DFT results

r²SCAN run on NaBa12Ag6 (111) surface in Im-3, No. 204 finished: vacuum work function = 2.4 eV
r²SCAN+D3(BJ) run on Pt3STeSe4 in P1, No. 1 finished: volumetric mass density = 9.217 g/cm^3, average nearest-neighbor distance = 2.491 Å, lattice parameter along the a axis = 6.425 Å, unit-cell edge length b = 6.428 Å, unit-cell parameter c = 6.452 Å, average distance between Se and its 3 nearest neighbours = 2.521 Å
r²SCAN run on tau-Ni21Sn2B6 finished: volume per atom = 10 Å³ per atom
r²SCAN run on CaAuGa2Al in Imm2, No. 44 finished: modulus of elasticity in shear = 37.9 GPa, Young's modulus = 98.0 GPa, negative ratio of transverse to axial strain = 0.29, volumetric mass density = 6.83 g/cm^3, bulk modulus (K) = 76.9 GPa, AU = 0.34
DFT-LDA run on EuCd2P2 in P-3m1 finished: lattice parameter along the a axis = 4.235 Å, unit-cell parameter c = 6.830 Å; vs measured: a = 4.325, c = 7.177 Å (trigonal CaAl2Si2-type, 298 K, XRD)
r²SCAN run on H2Pb3O3I2 in P-1, No. 2, neutral vacant I site (Va_{I}) (1-fold site), cell size N_atoms = 40 finished: M_tot per cell = 1 Bohr magnetons, largest local spin magnetic moment μ_spin = 0.130 Bohr magnetons
PET-OMat-S (machine-learned potential) run on MgHfPd2 in Fm-3m, No. 225, (111) in-plane biaxial strain of +2% (remark: without LO-TO splitting) finished: top zone-centre optical mode = 268 cm-1
r²SCAN with HSE06 band edges run on Ba2InGaO5 in Imma, No. 74, F on the O site (F_{O}), 8g (0.25, 0.01, 0.25), in the defect's most favourable growth limit (remark: further charges may be stable) finished: ΔEf(q = +1) with the Fermi energy at the VBM = -1.54 eV, ΔEf(q = 0) with the Fermi energy at the VBM = 1.36 eV
r²SCAN run on 4H-zinc sulfide, at p = 5 GPa finished: relative volume variation = -5.505 %
r²SCAN+U run on MgVF6 in P-1 finished: specific heat cv at 298 K = 0.849 J/g·K
r²SCAN run on Ni3Si2 in Cmcm, No. 63 finished: plasma frequency ωp = 2.23 eV, rms electron group velocity at EF = 2.68 ×10⁵ m/s, ρλ = 29.6 ×10⁻¹⁶ Ω m², ħω_p,min = 1.72 eV, largest intraband plasma frequency = 2.45 eV, ρ × λ (best axis) = 24.8 ×10⁻¹⁶ Ω m²
r²SCAN run on Gd2W2O9 in P-1 finished: E_above_hull = 22 meV per atom, cohesive energy Ec = 6.77 eV per atom, volumetric mass density = 8.37 g/cm^3, formation energy with SOC = -2.948 eV per atom; vs measured: Gd2W2O9 (P21/c): formation enthalpy = -3795 kJ/mol (298 K)
r²SCAN run on LaCuZnAs2 in P3m1 finished: calculated minimum direct band gap = 0.73 eV
r²SCAN with HSE06 band edges run on Hf2Ni/Si(111) (remark: this method failed its lab check) finished: n-type Schottky barrier height = 0.39 eV, p-type Schottky barrier height = 0.72 eV
HSE run on Na3FeSc2Ir2O9 in R3m, No. 160 finished: calculated minimum direct band gap = 1.65 eV
r²SCAN run on TiPd6In5 in Cmmm, No. 65 finished: reflectance at 450 nm = 49 %, reflectance at 550 nm = 61 %, reflectance at 633 nm = 64 %, reflectance at 650 nm = 65 %
r²SCAN run on Ti3SnB in Pm-3m, No. 221 finished: Re εr at 633 nm wavelength = 9.6, Im(ε) at 633 nm = 19
r²SCAN+rVV10 run on CaSbO2I in P21/m, No. 11 finished: E_form = -2.0 eV per atom
HSE run on potassium lutetium double phosphate in P-3, No. 147 finished: calculated minimum direct band gap = 6.90 eV, calculated Eg^SOC = 6.84 eV
r²SCANh run on ZnI2Cl in C2, No. 5 finished: net magnetization = 0.0 μ_B/atom
r²SCAN+rVV10 run on non-crystalline Ge18Sb6Se76 (at.%) (remark: a learned potential made the glass; this method failed its lab check; its conductivities tend to be low) finished: harmonic Allen-Feldman heat conductivity at 300 K = 0.139 W/m-K, thermal diffusivity at 300 K = 0.108 mm²/s
HSE run on ScInS2 in R-3m, No. 166, Zr on the Sc site (Zr_{Sc}) finished: (+/0) defect level above the top of the valence band = 0.83 eV, (+/0) defect level below the bottom of the conduction band = 0.00 eV
GGA-PBEsol run on AgAu3Pb in C2/c finished: lowest Γ-point phonon frequency excluding acoustic modes (imaginary reported as negative) = 24.84 cm-1
r²SCAN run on orthorhombic perovskite yttrium indium oxide, sheared by +2.25% between the [001] and [010] axes finished: average nearest-neighbor distance = 2.163 Å, smallest first-neighbour distance of oxygen = 2.129 Å, largest O–ligand distance in the first coordination shell = 2.313 Å